Calculated properties

crystal & space group & experimental value & method & remark & formation enthalpy [eV atom⁻¹] \\
\hline
LaMo6Se8 & R-3, No. 148 & - & DFT-r2SCAN & - & -0.89 \\
NiAl2O4 & Pnma & NiAl2O4 (Fd-3m): formation enthalpy = -459.25 kcal/mol (298 K) & r2SCAN+U & - & -2.70 \\
zirconium nickel stannide half-Heusler & - & - & DFT-r2SCAN & - & -0.75 \\
FePd8 & I4/mmm, No. 139 & - & DFT-r2SCAN & - & -0.10 \\
cubic K2Sn2O3 & - & - & r2SCAN+rVV10 & - & -1.64 \\
GaSn2Bi & I-42d & - & r2SCAN+rVV10 & - & 0.05 \\
InGaSSe & P63mc & - & HSE06+D3(BJ) & - & -0.65 \\
Sc5AgS8 & F-43m, No. 216 & - & DFT-PBEsol & - & -1.72 \\
CdAs4 & P21/c & - & MACE-MPA-0 (machine-learned potential) & - & -0.03 \\
tungsten oxide tetrafluoride & P-1, No. 2 & WOF4 (C2/m): formation enthalpy = -1500 kJ/mol, or -2.591 eV/atom (alkaline hydrolysis calorimetry) & PET-MAD (a learned potential that was trained on r2SCAN), at its own relaxed structure and not DFT's & - & -2.77 \\
ScAgV2O7 & C2 & - & DFT-PBEsol & - & -2.41 \\
Sc2Ru5SnB2 & P4/mbm, No. 127 & - & DFT-r2SCAN & - & -0.57 \\
In3Al3AsN4Sb & Cm, No. 8 & - & optB88-vdW & doubtful: it includes the strain energy of another functional's geometry & -0.37 \\
Ta5Mo4Au & P4/mmm, No. 123 & - & DFT-r2SCAN & - & -0.15 \\
ScCrRu4Ga2 & P4/mmm & - & DFT-r2SCAN & - & -0.34 \\
tetragonal antiperovskite lithium hydroxychloride & - & - & r2SCAN+rVV10 & - & -1.85 \\